trigonal As1 Ga1 Ge1 S1 in P3m1 by r2SCAN+rVV10 → V/N 23.1 Å3/atom
monoclinic Ce2 K5 Na1 O24 S6 in C2/m by r2SCAN+U → V/N 14.3 Å3/atom; vs experiment: volume = 14.30 Å³/atom (173 K, diffraction)
monoclinic Fe2 O5 P1 in C2/c by r2SCAN+U → V/N 11.2 Å3/atom; vs experiment: volume = 11.10 Å³/atom (diffraction)
monoclinic Ba1 Cr1 Hf1 O6 in Pc by r²SCAN → V/N 14.0 Å3/atom
FeGa2Si in P63/mmc, -1.2% biaxial strain in the (0001) plane by HSE → V/N 13.1 Å3/atom
Pb2O3 in P21/c by r²SCAN → V/N 15.6 Å3/atom; vs experiment: volume = 15.28 Å³/atom (diffraction)
trigonal Ga1 In1 P2 in P3m1 by HSE → V/N 23.0 Å3/atom
trigonal Ni7 Pt1 Sn8 in P3̄m1, -1.5% axial strain in the [11̄00] direction by r²SCAN → V/N 17.4 Å3/atom
15R-ZnS by PET-OMat-S+D3(BJ) (machine-learned potential) → V/N 19.5 Å3/atom; vs experiment: volume = 19.85 Å³/atom (15-layer polytype, diffraction)
orthorhombic K1 Rb1 S1 in Pnma by PET-MAD-S 1.6 (machine-learned potential) → V/N 32.3 Å3/atom
orthorhombic Mo1 Ta5 in Cmmm by r2SCAN+SOC → V/N 17.6 Å3/atom
orthorhombic Br3 Cl1 Pd1 Tl2 in Amm2 by PET-OMat-S (machine-learned potential) → V/N 35.7 Å3/atom